Calculated properties

compound	symmetry	case	theory	remark	result	experiment
Co3Fe(PO4)4 (010)	Pm	terminated by 2 O over Co2P2O4, from the bulk band edges	r2SCAN+U	-	E_vac − E_VBM 8.9 eV	-
ZrO2	Pca21	W on Zr's site	DD-RSH-CAM	further charges may be stable	emission linewidth at 300 K for hole capture by the +1 charge state 0.72 eV	-
Ba4RhIn	C2/c	-	r2SCAN	elastically unstable	C11 37.7 GPa; C12 13.0 GPa; C13 16.0 GPa; C22 38.3 GPa; C23 10.0 GPa; C33 16.8 GPa	-
LaMg3Ge2	C2/m	-	r2SCAN	-	worst-axis resistivity scaling figure of merit ρ0 × λ 38.3 ×10⁻¹⁶ Ω m²	-
potassium metatitanate	Cmcm	temp. 300 K	r2SCAN	-	phonon frequency below which 50% of the heat is carried for a grain size of 100 nm 283 1/cm; phonon frequency below which 90% of the heat is carried for a grain size of 100 nm 516 1/cm	-
Cd4SSe2Te	R3m	-	PET-OMAD-S (machine-learned potential)	without LO-TO splitting	ω_max(Γ) 208 1/cm	-
In3BP4	Imm2	ε_biax = +2.4% in the (001) plane, all other strains zero	r2SCAN	doubtful: the gap is so narrow that the bands may be crossed or inverted	calculated VBM–CBM gap 0.1 eV	-
Y4Pt2In5	P2/m	-	r2SCAN	-	Im ε_inter at ħω = 0.5 eV 86; Im ε_inter at ħω = 0.75 eV 49; Im ε_inter at ħω = 1 eV 35; Im ε_inter at ħω = 1.25 eV 29; Im ε_inter at ħω = 1.5 eV 21; Im ε_inter at ħω = 2 eV 15	-
CuFeCr2O7	P1	-	r2SCAN + SOC	-	spin magnetization 0.27 T	-
Nb2Co3Cu (010)	Ama2	slab thickness = 12.3 Å	HSE12s	-	calculated VBM–CBM gap 0.0 eV	-
Ca3Co(CN)3	P63/m	-	r2SCAN shifted to the HSE06 gap	-	calculated energy difference ΔE (absorption onset minus band gap) 0.48 eV; E_onset (direct absorption, α = 10/μm) 2.34 eV; α at 589 nm (direct transitions only) 0.098 per μm; photovoltaic efficiency limit of a 0.5 μm film from direct optical transitions 14.2 %	-
Sr3BO5	I4/mcm	-	r2SCAN	-	magnetic ordering (Curie) temperature 118 K; T_MFA 261 K; ΘCW 253 K	-
BaLaFeSnO6	Pc	on the lattice of SrLaFeSnO6	PBEsol	-	Hill shear modulus 73.15 GPa; VRH-averaged elastic modulus E 193.3 GPa; max. atomic spin moment ms 3.850 μB; Hill-averaged Poisson ratio 0.322; polycrystalline longitudinal elastic wave velocity vl 6.232 km s⁻¹; shear sound speed (polycrystalline) 3.196 km s⁻¹	-
NaCaCoF6	C2	-	r2SCAN+U	-	net magnetization 0.13 T	-
RbKFe4S6	Amm2	-	r2SCAN	-	Rb-site Vzz 0.89 ×10²¹ V/m²; ηQ(Rb) 0.13; unsigned quadrupole coupling constant (QCC) of Rb 2.86 MHz; highest Rb NQR frequency 1.43 MHz; K-site Vzz 0.40 ×10²¹ V/m²; ηQ(K) 0.07	-
Sr2SnSb4	P-4m2	-	r2SCAN+rVV10	-	density of states at the Fermi level with spin-orbit coupling 0.24 per eV per atom	-
Mg2ZnCd2S5	Imm2	-	PBEsol	-	polycrystalline longitudinal elastic wave velocity vl 4.942 km s⁻¹; shear sound speed (polycrystalline) 2.346 km s⁻¹; θD from the mean sound velocity 277.8 K	-
Li2B2S5	Cmcm	-	r2SCAN	-	atomic volume 20 Å^3/atom	volume = 19.45 Å³/atom (diffraction)
RhPt9Zn2	P4/mmm	-	r2SCAN	-	calculated VBM–CBM gap 0.0 eV	-
KBaNbS4	Pnma	-	r2SCAN+rVV10	-	K-site Vzz 0.72 ×10²¹ V/m²; ηQ(K) 0.44; unsigned quadrupole coupling constant (QCC) of K 1.04 MHz; highest K NQR frequency 0.538 MHz; Ba-site Vzz 7.43 ×10²¹ V/m²; ηQ(Ba) 0.96	-
FeCo8	I4/mmm	uniaxial strain ∥ [100]: +1.6%, transverse dimensions constant	PBEsol	-	density of states within about 0.2 eV of the Fermi energy 1.059 states/eV per atom; spin polarisation of the electronic states near the Fermi level -70.47 %; max. atomic spin moment ms 2.572 μB; uniaxial tensile stress (negative in compression) 6.064 GPa	-
Sm2Mn3Sb4S12	C2/m	-	vdW-DF3-opt2	in its own antiferromagnetic order; 4f moments left out	magnetic moment per atom 0.0 μ_B/atom	-
Pt2InBi	P-6m2	-	r2SCAN	-	modulus of rigidity 39.8 GPa; elastic modulus 108 GPa; Poisson ratio 0.36; D_calc 13.8 g/cm3; bulk modulus 125 GPa; universal elastic anisotropy index 1.3	-
Sc4As2TeSe	P2/m	-	r2SCAN	-	reflectivity at 450 nm 33 %; reflectivity at 550 nm 31 %; reflectivity at 633 nm 29 %; reflectivity at 650 nm 29 %	-